1. K2PbIn2O6 [#63]: r2SCAN G-modulus 37 GPa, tensile modulus 96 GPa
2. MgZr4Ag [#123]: r2SCAN N_4d(EF) of Zr in states/(eV·Zr atom) 0.86, N_4d(EF) of Ag in states/(eV·Ag atom) 0.036
3. TaN(11-20) [P-6m2]/cubic BaTe(100) contact: r2SCAN+rVV10 with HSE06 band edges (remark: this method failed a lab check: a barrier's change between two metals on one substrate) n-type Schottky barrier height 0.313 eV, p-type Schottky barrier height 1.73 eV
4. NbMo4 [#12]: r2SCAN L* value 82, color coordinate a* -1, CIELAB b* 0.00, colour coordinate C* (CIELAB) 1
5. Ca2PdCu3Ga4 [#115]: r2SCAN unscreened Drude plasma frequency ħω_p 5.87 eV, minimum unscreened plasma energy over polarizations 4.19 eV, lowest plasmon excitation energy 13.11 eV, LSPR quality factor −ε′/ε″ (λ = 633 nm) 1.2, solar absorptance of an opaque sample 25 %, daylight transmittance of a 10 nm film 33 %
6. FeBr2 [#164]: HSE06+D3 (remark: D3 may have made this false; in its own antiferromagnetic order) net spin moment 0.0 μB/atom [measured: saturation moment per atom = 1.416 μB (in a saturating field, 4.2 K, magnetization above the metamagnetic transition at 3.15 T)]
7. Ca2AuP [#225]: revM11 theoretical energy band gap 4.1 eV
8. SrIr2Al9 [#191]: r2SCAN average QTAIM atomic volume of Sr 21.6 Å^3, average QTAIM atomic volume of Ir 43.0 Å^3, average QTAIM atomic volume of Al 13.5 Å^3